rMS-RPBEl predicts that TiNiCo2 (P4/mmm) has a calculated band gap of 0.00 eV. r2SCAN gives CdAlSbSe (R3m) (-3.6% biaxial strain in the (0001) plane) a calculated band gap of 0.71 eV. HSE06 predicts that C17H19Co (P21) has a calculated band gap of 3.49 eV. HSE06 predicts that BaSrAsI (R3m) (+1.6% biaxial strain in the (11-20) plane) has a calculated band gap of 2.07 eV. r2SCAN+rVV10 predicts that KHgPS4 (P21/m) has a calculated band gap of 1.67 eV. evGW@r2SCAN gives GaBP2 (R3m) (+2% biaxial strain in the (0001) plane) a calculated band gap of 1.57 eV. HSE06 predicts that Na2Al2O(BO3)2 (P-31c) has a calculated band gap of 6.10 eV. HSE06 predicts that LiAl2B6 (P6/mmm) has a calculated band gap of 0.00 eV. HSE06 predicts that BiGaTe3 (P21/m) has a calculated band gap of 0.44 eV. r2SCAN+rVV10 gives Ba3Zr2S7 (Cmmm) a calculated band gap of 0.68 eV. As measured, Ba3Zr2S7 (P42/mnm) has a band gap of 1.28 eV (single crystal, 295 K, photoluminescence peak). HSE06 predicts that Ba6N3Br2Cl (P-3m1) has a calculated band gap of 1.91 eV. HSE06 predicts that Ba2TeS (R-3m) has a calculated band gap of 2.33 eV. DD-r2SCANH predicts that MgB2SeS3 (Cm) (+0.75% biaxial strain in the (100) plane) has a calculated band gap of 3.36 eV. HSE06+D3 gives Mg2BrI3 (Pm) a calculated band gap of 4.54 eV. HSE06 predicts that Cu2CdGeTe3S (Cm) has a calculated band gap of 0.74 eV. r2SCAN predicts that Sr2WO5 (P21/c) has a calculated band gap of 3.56 eV. In experiments on Sr2WO5 (Pna21), the band gap is 4.0 eV (powder, UV-vis diffuse reflectance). r2SCAN+rVV10 predicts that Tl4Y3BiTe8 (R-3m) has a calculated band gap of 0.53 eV. HSE06 predicts that a configurationally random alloy of MgMo0.9W0.1O4 (P2/c) has a calculated band gap of 4.00 eV. HSE06 gives NiSO4 (Pmn21) a calculated band gap of 5.28 eV. r2SCAN gives PdSi2 (Pnnm) a calculated band gap of 0.00 eV. r2SCAN predicts that Fe2Ir9Cu (P4/mmm) has a calculated band gap of 0.00 eV. HSE06 gives Na2ScInSe4 (P2/m) a calculated band gap of 1.48 eV. GW (G₀W₀@r2SCAN) predicts that ZnB9N (R-3m) has a calculated band gap of 1.38 eV. HSE06 predicts that Pd3Te2Se2 (C2/m) has a calculated band gap of 0.00 eV. HSE06 gives TlV3O8 (P21/m) a calculated band gap of 2.86 eV. AM05 predicts that CdAlNO (Pmc21) (on the lattice of ZnAlNO) has a calculated band gap of 1.30 eV. HSE12s gives GeZr4S3Se7 (P3m1) a calculated band gap of 0.28 eV. HSE06 predicts that AgGaSn (P4/nmm) has a calculated band gap of 0.00 eV. HISS+SOC predicts that the (100) surface of MgCd2Se3 (C2/m) (11.8 Å film) has a calculated band gap of 1.85 eV. r2SCAN gives LaAc3Al4O12 (R-3m) a calculated band gap of 4.50 eV. HSE06 gives PbAlBrCl4 (C2/m) a calculated band gap of 4.79 eV. r2SCAN predicts that YZn2Sn2 (Cmcm) has a calculated band gap of 0.00 eV.